Formula, Symmetry, System, Method, Average volume per atom [A^3/atom], expt.
trigonal LaBiO3, "P3m1, no. 156", -, r2SCAN, 16.2, -
orthorhombic WP, -, -, PBEsol, 14.3, volume = 14.39 Å³/atom (diffraction)
GeSi3, P3m1, -1.6% biaxial strain in the (0001) plane, GFN1-xTB (tight binding), 22.0, -
monoclinic LiFe2F6, "C2, no. 5", -, r2SCAN+U, 11.3, LiFe2F6 (P42nm): volume = 11.34 Å³/atom (diffraction)
tetragonal LiSc4Se5, "I4/m, no. 87", -, r2SCAN+rVV10, 20.0, -
trigonal Nb2ZrCN2, "P3m1, no. 156", -, r2SCAN, 11.4, -
monoclinic KV5S8, "Cm, no. 8", -, r2SCAN, 18.3, -
HfTiN2, P4/mmm, 1 + 1 superlattice, MACE-MPA-0 (machine-learned potential), 10.8, -
orthorhombic CdSeO4, "Pmn2_1, no. 31", -, r2SCAN, 13.5, -
trigonal Mg3Sb2, "P-3m1, no. 164", -, PBEsol, 25.8, volume = 26.18 Å³/atom (diffraction)
hexagonal CePd2Ga3, "P6/mmm, no. 191", -, r2SCAN, 17.9, volume = 17.88 Å³/atom (diffraction)
tetragonal LaC2, -, biaxially strained by +1.2% in the (001) plane, LDA, 16.5, unstrained LaC2 (I4/mmm): volume = 16.95 Å³/atom (diffraction)
orthorhombic Pd6SiP, "Amm2, no. 38", -, r2SCAN, 14.4, -
Ti2O3(CNO)2, P-1, -, r2SCAN+rVV10, 13.1, -
monoclinic Mg2NbN3, "Cm, no. 8", -, r2SCAN, 10.5, -
orthorhombic LaEuMg, "Fmmm, no. 69", -, PBE, 35.3, -